Compound & Symmetry & System & Theory & Calculated band gap [eV] & expt. \\
\hline
Sb2Se3 & P21/m & - & HSE06 & 0.50 & Sb2Se3 (phase not stated): band gap 1.2 eV (direct, approximate) \\
tetragonal Ba$_5$Y$_8$Mn$_4$O$_{21}$ & I4/m & - & r2SCAN+U & 2.39 & - \\
cubic ZnBe$_3$Se$_4$ & P$\bar{4}$3m & - & GW (G0W0 from r2SCAN) & 4.22 & - \\
rhombohedral AgInSe$_2$ & R3m & - & HSE12 & 0.00 & AgInSe2 (chalcopyrite, I-42d): band gap 1.24 eV (300 K) \\
Fe3Co8Ni2 & C2/m & - & SCAN+rVV10 & 0.00 & - \\
TiPtS2Se2 & P-3m1 & - & r2SCAN+SOC & 0.00 & - \\
SrCaIn2Sn8 & C2/m & - & PBEsol & 0.00 & - \\
ilmenite-type LiNbO$_3$ & R$\bar{3}$ & - & HSE06 & 5.61 & LiNbO3 (R3c): band gap 4.0 eV (approximate) \\
hexagonal SrMg$_6$Zn$_4$ & P$\bar{6}$m2 & - & PBEsol & 0.00 & - \\
Sc4C2TeSe & P-6m2 & - & r²SCAN & 0.00 & - \\
hexagonal ordered CuIn$_{0.5}$Ga$_{0.5}$O$_2$ & P$\bar{6}$m2 & - & PBEsol & 0.44 & - \\
hexagonal LiPdSb & P6$_3$/mmc & - & r²SCAN & 0.00 & - \\
rhombohedral Al$_5$B$_2$N$_5$P$_2$ & R3m & - & vdW-DF-cx & 0.00 & - \\
tetragonal GdCdSbO & P4/nmm & - & HSE06 & 0.97 & - \\
rhombohedral Li$_3$Tl$_3$HgBr$_8$ & R$\bar{3}$m & - & HSE06 & 2.49 & - \\
YScTe2 & R-3m & - & r²SCAN & 0.00 & - \\
tetragonal Ba$_2$Cu$_2$TeSF$_2$ & P4mm & - & HSE06 & 2.31 & - \\
rhombohedral Ra$_2$NiTe$_3$O$_{12}$ & R$\bar{3}$m & - & HSE06 & 2.82 & - \\
spinel HgCr$_2$S$_4$ & - & on the r2SCAN structure & PBE0 & 1.68 & optical gap 1.4 eV (optical absorption edge) \\
tetragonal Hf$_2$Ni$_2$InSb & I$\bar{4}$2d & - & r²SCAN & 0.49 & - \\
rhombohedral Ba$_7$Pt(BO$_3$)$_6$ & R$\bar{3}$ & - & HSE06 & 4.30 & - \\
rhombohedral LaBr$_2$F & R3m & - & HSE06 & 4.90 & - \\
orthorhombic Rb$_2$MgSiS$_4$ & Fddd & - & HSE06 & 4.07 & - \\
scheelite LiYF$_4$ & - & on the r2SCAN structure & HSE06 & 10.33 & band gap 10.3 eV (scheelite, single crystal) \\